DFT results

Task: estimate the PBEsol+DMFT result for Ti2GeSi3 (space group P4/mmm).
Answer: Sommerfeld parameter γ 12.324 mJ/(mol K²)

Task: estimate the r2SCAN+rVV10 result for rhombohedral Mn1 P1 Se3 (space group R-3).
Answer: molar heat capacity at constant volume at 50 K 42.0 J/(mol K), molar heat capacity at constant volume at 100 K 78.5 J/(mol K), molar heat capacity at constant volume at 200 K 104.5 J/(mol K), molar heat capacity at constant volume at 298 K 114.0 J/(mol K), molar heat capacity at constant volume at 600 K 121.5 J/(mol K) and molar heat capacity at constant volume at 1000 K 123.5 J/(mol K)

Q: What does r²SCAN give for monoclinic In3 Mg4 Pd2 (space group C2/m)?
A: The formation energy relative to the convex hull is 5 meV per atom, the cohesive energy of the solid is 2.89 eV per atom, the D(E_F) is 0.25 per eV per atom, the unrenormalized Sommerfeld coefficient γ_0 is 5.31 mJ/(mol K²) and the theoretical density is 6.01 g cm⁻³.

Q: What does r²SCAN give for Y2SiO4(CO3) (space group P-1)?
A: The 300 K volume is 11.54 Å³/atom, the density ρ at T = 300 K is 4.32 g cm⁻³, the static bulk modulus B_0 is 138 GPa, the bulk modulus B at 0 K is 135 GPa, the bulk modulus B at 300 K is 133 GPa and the isobaric heat capacity at 300 K is 182 J/(mol K).
In experiments on it, the volume is 11.40 Å³/atom (diffraction) and the density is 4.47 g/cm³ (iimoriite-(Y), measured specific gravity, natural mineral).

Q: What does r2SCAN+rVV10 give for hexagonal K2 S2 (space group P-62m)?
A: The molar heat capacity at constant volume at 50 K is 36.4 J/(mol K), the molar heat capacity at constant volume at 100 K is 69.2 J/(mol K), the molar heat capacity at constant volume at 200 K is 88.4 J/(mol K), the molar heat capacity at constant volume at 298 K is 94.0 J/(mol K), the molar heat capacity at constant volume at 600 K is 98.0 J/(mol K) and the molar heat capacity at constant volume at 1000 K is 99.2 J/(mol K).

Q: What does r²SCAN give for tetragonal Al5 Fe1 Ir4 (space group P4/mmm)?
A: The formation energy relative to the convex hull is 21 meV per atom, the cohesive energy of the solid is 6.00 eV per atom, the D(E_F) is 0.15 per eV per atom, the unrenormalized Sommerfeld coefficient γ_0 is 3.6 mJ/(mol K²), the theoretical density is 12.26 g cm⁻³ and the formation energy with SOC is -0.865 eV per atom.

Q: What does r2SCAN, quasi-harmonic to first order, at constant pressure, with the electrons' part, if any give for rhombohedral C2 Lu1 Nb1 (space group R-3m)?
A: The C_P (r²SCAN, T = 300 K) is 78.0 J/(mol K).

Q: What does PBEsol+DMFT give for tetragonal Fe4 Ga5 Ni1 (space group P4/mmm)?
A: The Sommerfeld parameter γ is 53.10 mJ/(mol K²).